{"compound": "2H-SnS2", "system": "(0001) in-plane biaxial strain of -1.5%", "method": "LDA (VWN)", "average electron effective mass [m0]": 0.36}
{"compound": "tetragonal LiNbNi2Bi2", "space_group": "I-42d", "method": "r2SCAN+rVV10", "ρ [g/cm3]": 9.56, "cohesive energy of the solid [eV/atom]": 4.13}
{"compound": "cubic Nb6SnSb", "space_group": "Pm-3", "method": "DFT-PBEsol", "bulk elastic modulus [GPa]": 183}
{"compound": "AlB2-type NbB2", "system": "ε = +1% along [0001], all other strain components zero", "method": "DFT-r2SCAN", "lowest zone-centre optic mode frequency (negative when imaginary) [cm-1]": 415.6, "ab-plane electron-phonon resistivity at 300 K [μΩ-cm]": 10.46, "c-axis ρ_e-ph at 300 K [μΩ-cm]": 10.71, "dimensionless electron–phonon coupling λ_el-ph": 0.839, "electron mean free path λ (300 K) [nm]": 6.177, "experimental value": "unstrained NbB2 (P6/mmm): resistivity 32 μΩ cm (300 K), electron–phonon coupling constant 0.36 (polycrystal, by McMillan's formula, McMillan formula from calorimetric Tc and Debye temperature)"}
{"compound": "hexagonal ScAuAl", "space_group": "P-62c", "method": "DFT-r2SCAN", "V/N [Å³/atom]": 18.4}
{"compound": "ScHfPt6", "space_group": "P63/mmc", "method": "DFT-PBE", "magnetization M [Bohr magnetons per atom]": 0.00}
{"compound": "trigonal Al2ZrTe4Cl2", "space_group": "P-3m1", "system": "element: Te", "method": "DFT-r2SCAN", "mean Te 3d5/2 core-level shift due to screening [eV]": 0.96}
{"compound": "cubic RhAl3", "space_group": "Pm-3m", "method": "DFT-PBEsol", "density of states within about 0.2 eV of the Fermi energy [states/eV per atom]": 0.314, "Hill shear modulus [GPa]": 52.34, "Young's modulus E in the Hill approximation [GPa]": 140.4, "C11 [GPa]": 216.6, "C12 [GPa]": 112.8, "C44 [GPa]": 52.63}
{"compound": "cubic CdCo2Ge", "space_group": "Fm-3m", "method": "DFT (LDA)", "V/N [Å³/atom]": 12.5}
{"compound": "monoclinic Mn3O5", "space_group": "P2/m", "method": "r2SCAN+U", "magnetization M [Bohr magnetons per atom]": 0.00}
{"compound": "tetragonal KMn2AsSe", "space_group": "I4mm", "method": "DFT-r2SCAN", "ρ [g/cm3]": 4.14, "cohesive energy of the solid [eV/atom]": 3.44}
{"compound": "tetragonal PaRu2Ga", "space_group": "P4/mmm", "method": "DFT-r2SCAN", "magnetization M [Bohr magnetons per atom]": 0.00}